r²SCAN+rVV10 gives Rb2MoO2S2 (space group C2/c) (evaluated at temperature T = 300 K) a frequency below which heat is carried (50%) of 33 cm-1.
DFT (r2SCAN) predicts that MgNiAu2 (space group P4/mmm) has a plasma frequency of 5.27 eV, a rms Fermi velocity of 8.38 ×10⁵ m/s, a resistivity times mean free path of 15.3 ×10⁻¹⁶ Ω m², a lowest plasma frequency of 3.93 eV, a highest plasma frequency of 5.83 eV and a resistivity times mean free path along best axis of 12.6 ×10⁻¹⁶ Ω m².
DFT (r2SCAN) predicts that ScRh4In3 (space group I4/mmm) has a mean Bader charge (Sc) of 1.61 e, a mean Bader charge (Rh) of -0.84 e and a mean Bader charge (In) of 0.59 e.
r²SCAN+rVV10 predicts that Tl3NpSn2S6 (space group C2/m) has a mean Bader charge (Tl) of 0.59 e, a mean Bader charge (Np) of 1.98 e, a mean Bader charge (Sn) of 1.21 e and a mean Bader charge (S) of -1.03 e.
r²SCAN+rVV10 gives SrMgS2O8 (space group P-3m1) a hole mass (harmonic mean over directions) of 2.339 m_e.
DFT (r2SCAN) gives CaSc3Al8 (space group R3m) a states at the Fermi level of 0.66 per eV per atom.
MACE-MPA-0 (machine-learned potential) predicts that In4BNP4 (space group R3m) has a volume of 21.2 Å³ per atom.
MS-B86bl predicts that greenockite (cadmium sulfide) has a calculated band gap of 1.51 eV. Experiment gives CdS (P63mc) a band gap of 2.5 eV (wurtzite).
r²SCAN+rVV10 predicts that C16H24CdN8O8 (space group P-1) has an energy above hull of 132 meV/atom, a cohesive energy of 4.68 eV/atom and a density of 1.82 g/cm³.
DFT (r2SCAN) predicts that Ni3Pt2 (space group P-1) has a resistivity times mean free path along worst axis of 10.4 ×10⁻¹⁶ Ω m² and a spin polarisation of current of 40 %.
PET-OMAD-S (machine-learned potential) gives YIn2BiSeS3 (space group Pm) a lowest optical phonon at the zone centre (negative if imaginary) of 27.43 cm⁻¹.
hybrid DFT (HSE06) gives interfacial phosphorus impurity on germanium lattice sites, TiGe2(010) on Ge(001) (1.24×10¹⁴ cm⁻²) (remark: the contact is strongly strained; an idealized interface; the same calculation in r2SCAN failed its lab check) an energy relative to the main interface site (in place of Ge, in the interior of Ge) of 1.51 eV, an energy relative to the main interface site (in place of Ge, in the third atomic layer of Ge) of 0.61 eV, an energy relative to the main interface site (in place of Ge, in the first atomic layer of TiGe2) of 0.00 eV, an energy relative to the main interface site (in place of Ge, in the second atomic layer of TiGe2) of 0.10 eV and an energy relative to the main interface site (in place of Ge, in the interior of TiGe2) of 0.45 eV.
DFT (r2SCAN) predicts that WNi3Pd2 (space group Cmmm) has a plasma frequency of 3.10 eV, a rms Fermi velocity of 2.95 ×10⁵ m/s, a resistivity times mean free path of 18.2 ×10⁻¹⁶ Ω m², a lowest plasma frequency of 2.77 eV, a highest plasma frequency of 3.27 eV and a resistivity times mean free path along best axis of 16.0 ×10⁻¹⁶ Ω m².
r²SCAN+rVV10 gives RbLu5Te8 (space group C2/m) an energy above hull of 3 meV/atom, a cohesive energy of 4.68 eV/atom, a density of 6.86 g/cm³ and a formation energy with spin-orbit coupling of -1.542 eV/atom.
DFT (r2SCAN) predicts that Fe2Al3 (space group I4/mmm) has an elastic constant (C11) of 216 GPa, an elastic constant (C12) of 77.8 GPa, an elastic constant (C13) of 78.0 GPa, an elastic constant (C33) of 212 GPa, an elastic constant (C44) of 134 GPa and an elastic constant (C66) of 124 GPa.
hybrid DFT (HSE06) predicts that Ca2UH8 (space group Immm) has a calculated least direct gap of 2.28 eV.
hybrid DFT (HSE06) gives lanthanum magnesium titanate (La2MgTiO6) (space group P21/c) a calculated least direct gap of 4.94 eV.
r²SCAN+rVV10 with HSE06 band edges predicts that hydrogen in an interstitial position (H_i) in BiSbTe3 (space group R3m) (remark: further charges may be stable) has a transition level above valence band (+1/-1) of 0.61 eV and a transition level below conduction band (+1/-1) of 0.03 eV.
DFT (r2SCAN) gives Ca2YVO6 (space group P21/c) (remark: without LO-TO splitting) a top optical phonon of 759 cm⁻¹.
r²SCAN+rVV10 gives amorphous Sn71W16Zn13 oxide (remark: a learned potential made the glass) a density of 6.57 g/cm³.
r²SCAN+U predicts that Ge2VO6 (space group P21/c) has an other spins edge below the valence band top of 1.50 eV and an other spins edge above the conduction band bottom of 0.71 eV.
vdW-DF3-opt2 gives Cd2AsI (space group I-42d) (under 3 GPa pressure) a volume of 31.5 Å³ per atom.
DFT (r2SCAN) gives NbCoGa (space group P63/mmc) a mean Bader charge (Nb) of 0.94 e, a mean Bader charge (Co) of -0.53 e and a mean Bader charge (Ga) of -0.42 e.
MS2 gives sodium oxide (Na2O) (space group Fm-3m) an energy of formation of -1.23 eV per atom. When it is measured, the formation enthalpy is -418 kJ/mol (298 K, NIST-JANAF thermochemical tables).